Reported measurements

When Ni3P (schreibersite-type tetragonal, I-4, Z = 8, single crystal, 298 K, single-crystal X-ray diffraction) is measured, the unit cell volume is 351.4 Å³, or 10.98 Å³ per atom.

Researchers measured Cr2CuS4 (Fd-3m, 56 atoms per cell, diffraction) and found that its unit cell volume is 944.1 Å³, or 16.86 Å³ per atom.

Researchers measured Bi6Cl3O7F (Pnma, Z = 4, diffraction) and found that its unit cell volume is 1208 Å³, or 17.76 Å³ per atom.

When Ti3Al (α2 (DO19), P63/mmc, Z = 2) is measured, the unit cell volume is 134 Å³, or 16.74 Å³ per atom.

Researchers measured Ni3V (D022, I4/mmm, Z = 2) and found that its unit cell volume is 90.01 Å³, or 11.25 Å³ per atom.

When NaV2O5 (Pmmn, Z = 2, diffraction) is measured, the unit cell volume is 194 Å³, or 12.12 Å³ per atom.

When C10H7Cl2NO (P-1, 42 atoms per cell, 290 K, diffraction) is measured, the unit cell volume is 482.5 Å³, or 11.49 Å³ per atom.

When H9C6INClO (P21/c, 76 atoms per cell, 200 K, diffraction) is measured, the unit cell volume is 891.4 Å³, or 11.73 Å³ per atom.

Researchers measured Pr2Fe17 (rhombohedral Th2Zn17-type, R-3m, hexagonal axes, Z = 3, 300 K, hexagonal setting, X-ray diffraction) and found that its unit cell volume is 795 Å³, or 13.95 Å³ per atom.

Researchers measured Ce2SbO2 (I4/mmm, Z = 2, diffraction) and found that its unit cell volume is 220.5 Å³, or 22.05 Å³ per atom.

When MnNi2Sb (Cu2AlMn type (L21), Fm-3m, 16 atoms per cell) is measured, the unit cell volume is 217.4 Å³, or 13.59 Å³ per atom.

Researchers measured TiNi (B2, Pm-3m, Z = 1, approximate value, 50 at.% Ni) and found that its unit cell volume is 27.27 Å³, or 13.64 Å³ per atom.

When C6H8O3N2 (Fdd2, 304 atoms per cell, 293 K, diffraction) is measured, the unit cell volume is 2975 Å³, or 9.78 Å³ per atom.

Researchers measured SrS (Fm-3m, Z = 4, 298 K) and found that its unit cell volume is 218.2 Å³, or 27.27 Å³ per atom.

When H8NF5 (I41/a, Z = 4, diffraction) is measured, the unit cell volume is 557.3 Å³, or 9.95 Å³ per atom.

Researchers measured LiI (Fm-3m, Z = 4, diffraction) and found that its unit cell volume is 216 Å³, or 27.00 Å³ per atom.

When CrSe (B8, P63/mmc, 4 atoms per cell) is measured, the unit cell volume is 70.1 Å³, or 17.53 Å³ per atom.

Researchers measured Pb (Fm-3m, 4 atoms per cell, diffraction) and found that its unit cell volume is 121.3 Å³, or 30.33 Å³ per atom.

When BaSn3 (P63/mmc, Z = 2, 120 K, diffraction) is measured, the unit cell volume is 247.4 Å³, or 30.93 Å³ per atom.

When NdMgNi4 (F-43m, 24 atoms per cell, powder X-ray diffraction) is measured, the unit cell volume is 354.1 Å³, or 14.76 Å³ per atom.

Researchers measured LaFePO (P4/nmm, Z = 2, 298 K, neutron powder diffraction) and found that its unit cell volume is 133.6 Å³, or 16.70 Å³ per atom.

Researchers measured RbTmS2 (R-3m, hexagonal axes, 12 atoms per cell) and found that its unit cell volume is 319.6 Å³, or 26.64 Å³ per atom.

When Rb2SiO3 (P21/c, Z = 12, diffraction) is measured, the unit cell volume is 1368 Å³, or 19.01 Å³ per atom.

Researchers measured LiMn2O4 (spinel, Fd-3m, Z = 8, powder, main phase of nominal LiMn2O4 sample, XRD Rietveld refinement) and found that its unit cell volume is 560.4 Å³, or 10.01 Å³ per atom.

Researchers measured AgAl11O17 (beta-alumina, P63/mmc, Z = 2, 773 K, neutron powder diffraction) and found that its unit cell volume is 617.4 Å³, or 10.65 Å³ per atom.

When LiAl2Pt (Fm-3m, Z = 4, diffraction) is measured, the unit cell volume is 215 Å³, or 13.44 Å³ per atom.

When H5C3N2O2 (P-1, Z = 4, 150 K, diffraction) is measured, the unit cell volume is 454.8 Å³, or 9.47 Å³ per atom.

When CrSe (NiAs type, P63/mmc, 4 atoms per cell) is measured, the unit cell volume is 70.6 Å³, or 17.65 Å³ per atom.

When PdF3 (R-3c, hexagonal axes, 24 atoms per cell, diffraction) is measured, the unit cell volume is 306.7 Å³, or 12.78 Å³ per atom.

When Mo6Te8 (R-3, hexagonal axes, Z = 3) is measured, the unit cell volume is 1050 Å³, or 24.99 Å³ per atom.

When Dy2Al6Si4Pt (R-3m, hexagonal axes, Z = 3, 293 K, diffraction) is measured, the unit cell volume is 755.3 Å³, or 19.37 Å³ per atom.

Researchers measured DyFeO3 (Pnma, Z = 4, 293 K, diffraction) and found that its unit cell volume is 226.3 Å³, or 11.31 Å³ per atom.